{"compound": "FeIr6Al", "space_group": "P4/mmm", "system": "spins 120° spiral", "method": "DFT-LDA", "remark": "doubtful", "energy relative to the FM-initialized state [meV per Fe atom]": -26.83}
{"compound": "AuAg2Sn", "space_group": "P4/mmm", "method": "HSE12+SOC", "calculated VBM–CBM gap [eV]": 0.00}
{"compound": "cobalt carbodiimide", "space_group": "P63/mmc", "method": "r2SCAN meta-GGA", "mean atomic spin moment of cobalt including its induced spin density [μB]": 2.86}
{"compound": "As2S3", "space_group": "P-1", "system": "+2% biaxial strain in the (001) plane", "method": "HSE06+D3", "longest As–X distance (X = first-shell neighbor) [Å]": 2.270, "out-of-plane strain ε⊥ for the (001) orientation [%]": -0.638}
{"compound": "ordered Sc0.125Al0.875N", "space_group": "Cm", "system": "holes", "method": "HSE06 with spin–orbit coupling", "thermoelectric power at 900 K and a carrier density of 1e+18 cm⁻³ [μV K⁻¹]": 811, "thermoelectric power at 900 K and a carrier density of 1e+19 cm⁻³ [μV K⁻¹]": 613, "thermoelectric power at 900 K and a carrier density of 1e+20 cm⁻³ [μV K⁻¹]": 415, "thermoelectric power at 900 K and a carrier density of 1e+21 cm⁻³ [μV K⁻¹]": 222}
{"compound": "Pt2CuZn", "space_group": "Fm-3m", "method": "r2SCAN meta-GGA", "450 nm reflectance [%]": 54, "550 nm reflectance [%]": 60, "633 nm reflectance [%]": 59, "650 nm reflectance [%]": 59}
{"compound": "Rb4NpPu3S8", "space_group": "R-3m", "method": "r2SCAN+rVV10", "hole effective density of states (Nv) at 300 K [cm^-3]": 4.3e+19, "ΔE to next VB (same spin) [eV]": 0.04, "absolute VBM↑–VBM↓ separation [eV]": 2.00}
{"compound": "TlHgUCl6", "space_group": "P-31c", "method": "r2SCAN+rVV10", "calculated VBM–CBM gap [eV]": 0.85}
{"compound": "Al4ZrTiO10", "space_group": "Amm2", "method": "HSE06 hybrid DFT", "volumetric mass density [g/cm^3]": 3.985, "nearest-neighbor distance averaged over all atoms [Å]": 1.862, "a-axis length [Å]": 9.982, "unit cell dimension b [Å]": 3.603, "unit-cell parameter c [Å]": 9.432, "average distance from the Zr site to its 6 nearest neighbors [Å]": 2.085}
{"compound": "ordered Sn0.25Ge0.75Te", "space_group": "R3m", "method": "r2SCAN+rVV10", "largest principal value of the r2SCAN BTE lattice thermal conductivity tensor at 300 K [W/(m·K)]": 2.51}
{"compound": "IGZO", "space_group": "P2/m", "system": "F_i–F_O, an ordered alloy", "method": "HSE06 hybrid DFT", "M_tot (q = +2) [μB]": 2, "M_tot (q = +1) [μB]": 1, "M_tot (q = 0) [μB]": 0}
{"compound": "Ca3Al2S5Se", "space_group": "R3", "method": "HSE06 hybrid DFT", "calculated VBM–CBM gap [eV]": 3.05}
{"compound": "chalcopyrite copper indium sulfide", "measured": "bulk modulus 75 GPa", "method": "r2SCAN meta-GGA", "bulk modulus B0 [GPa]": 74}
{"compound": "Sc3As2Se", "space_group": "C2/c", "method": "DFT (PBEsol)", "density of states N(E) averaged over approximately EF ± 0.4 eV [states/eV per atom]": 0.330, "total energy with respect to the Immm-ordered phase [meV/atom]": -0.266}
{"compound": "Ba3PrInS6", "space_group": "R-3c", "method": "r2SCAN+rVV10 shifted to the HSE06 gap", "static refractive index n(0)": 2.34, "ε_inf": 5.48, "n at 589 nm": 2.47, "Δn(λ → ∞)": 0.094, "refractive-index anisotropy at 589 nm": 0.122, "Abbe number Vd": 14}
{"compound": "ThAu2Si2", "space_group": "I4/mmm", "system": "holes", "method": "r2SCAN with spin–orbit coupling", "remark": "The undoped crystal's own electrons and holes change the coefficient by 10 μV/K or more up to 10²¹ per cm³ at 300 K, up to 10²¹ at 600 K and up to 10²¹ at 900 K, and the second set's often at heavier doping and lower temperature too. Those values, of which some even have their sign reversed, hang on the overlap, and on giving electrons and holes the same relaxation time. r2SCAN can close a real gap", "thermoelectric power at 600 K and a carrier density of 1e+18 cm⁻³ [μV K⁻¹]": 4, "thermoelectric power at 600 K and a carrier density of 1e+19 cm⁻³ [μV K⁻¹]": 4, "thermoelectric power at 600 K and a carrier density of 1e+20 cm⁻³ [μV K⁻¹]": 3, "thermoelectric power at 600 K and a carrier density of 1e+21 cm⁻³ [μV K⁻¹]": -1}
{"compound": "glassy Mg0.5Si0.5Ox", "method": "r2SCAN with HSE06's shift", "remark": "a learned potential made the glass", "calculated Tauc optical gap [eV]": 5.839, "refractive index n at λ = 633 nm": 1.576}
{"compound": "C12H10Cu3N36O2", "space_group": "P-1", "method": "r2SCAN+rVV10", "n(N 2p) per atom summed over filled states": 3.4, "occupied N 2p band center relative to the valence band maximum [eV]": -4.83, "n(H 1s) per atom summed over filled states": 0.4, "occupied H 1s band center relative to the valence band maximum [eV]": -7.84}
{"compound": "bixbyite In2O3", "space_group": "Ia-3", "method": "r2SCAN shifted to the HSE06 gap", "absorption coefficient at 589 nm from direct transitions [per μm]": 0.00, "maximum theoretical PV efficiency for a 0.5-micrometer-thick absorber (direct absorption only) [%]": 2.2}
{"compound": "ordered In0.75Al0.25P", "space_group": "P-43m", "measured": "In0.75Al0.25P (alloy, P63mc): band gap 2.05 eV (nanostructure, 300 K, cathodoluminescence)", "method": "HSE06 hybrid DFT", "calculated smallest direct band-gap energy Eg,dir [eV]": 2.08}
{"compound": "La3Pt7Au2", "space_group": "R-3m", "method": "r2SCAN meta-GGA", "La 5d projected DOS at the Fermi level (states/eV per La atom)": 0.51, "La 4f projected DOS at the Fermi level (states/eV per La atom)": 0.062, "Pt 5d projected DOS at the Fermi level (states/eV per Pt atom)": 0.41, "Au 5d projected DOS at the Fermi level (states/eV per Au atom)": 0.095}
{"compound": "alpha-triphosphorus pentanitride", "space_group": "C2/c", "system": "point defect C_N, site 8f at 0.14 0.36 0.9, in equilibrium with the phases into which the crystal would decompose", "method": "r2SCAN with HSE06 band edges", "charge-state +1 formation energy (EF at the VB maximum) [eV]": 1.82, "charge-state 0 formation energy (EF at the VB maximum) [eV]": 2.01, "charge-state -1 formation energy (EF at the VB maximum) [eV]": 3.63}
{"compound": "Mn4GaSiC2", "space_group": "P-6m2", "method": "r2SCAN meta-GGA", "bulk modulus B0 [GPa]": 177}
{"compound": "Pd6Au3Al", "space_group": "P21/m", "method": "r2SCAN meta-GGA", "total DOS at the Fermi energy calculated with SOC [per eV per atom]": 0.49}
{"compound": "BaCaBiPO6", "space_group": "R3", "method": "HSE06 hybrid DFT", "calculated minimum direct band gap [eV]": 4.425, "harmonic mean of the directional hole effective masses [m₀]": 1.328}
{"compound": "TlEuMo2O8", "space_group": "Pbcn", "method": "r2SCAN meta-GGA", "fully spin-polarised energy range at the top of the valence band [eV]": 0.02, "conduction band edge splitting ΔEc between spin channels [eV]": 3.29}
{"compound": "Co2B", "space_group": "I4/mcm", "method": "r2SCAN meta-GGA", "main component Vzz of the EFG tensor at Co [×10²¹ V/m²]": 2.89, "(Vxx − Vyy)/Vzz at the Co site": 0.51, "size of the Co NMR quadrupolar coupling CQ [MHz]": 29.4, "highest nuclear quadrupole resonance frequency of cobalt [MHz]": 6.13, "main component Vzz of the EFG tensor at B [×10²¹ V/m²]": 0.71, "(Vxx − Vyy)/Vzz at the B site": 0.00}
{"compound": "lithium calcium germanate", "space_group": "I-42m", "method": "r2SCAN meta-GGA", "r2SCAN-BTE κl ∥ a at 300 K [W/(m·K)]": 8.77, "κph(300 K) parallel to b from the Peierls–Boltzmann equation at the r²SCAN level [W/(m·K)]": 8.77, "κL along c at 300 K (r2SCAN-BTE) [W/(m·K)]": 5.67, "phonon mean-free-path at a normalised accumulated thermal conductivity of 0.5 at 300 K (Peierls–Boltzmann equation, r²SCAN) [nm]": 20.6, "isotopically pure average lattice thermal conductivity at 300 K (r2SCAN, BTE) [W/(m·K)]": 7.90, "four-phonon scattering fraction for heat-carrying modes at 300 K from the Boltzmann transport equation with r2SCAN [%]": 13.0}
{"compound": "TaS2(0001) on a ZrB12(111) substrate, fit 2", "method": "r2SCAN+rVV10", "work of separation W_sep [J/m2]": 1.46, "minimum distance across the interface d_min [Å]": 1.90, "CPD [eV]": 0.860}
{"compound": "Sc6Sn2O", "space_group": "P-3m1", "system": "(10-10) slab", "method": "r2SCAN meta-GGA", "γ_surf [J/m2]": 1.12}
{"compound": "Mg2CdHg4Se7", "space_group": "R3m", "method": "r2SCAN meta-GGA", "volumetric mass density [g/cm^3]": 6.310, "nearest-neighbor distance averaged over all atoms [Å]": 2.631, "a-axis length [Å]": 4.328, "unit-cell parameter c [Å]": 73.79, "average distance from the Se site to its 4 nearest neighbors [Å]": 2.646}
{"compound": "Zn2SiTe4", "space_group": "I-42m", "method": "r2SCAN and r2SCAN+rVV10", "maximum polar LO phonon wavenumber [1/cm]": 366}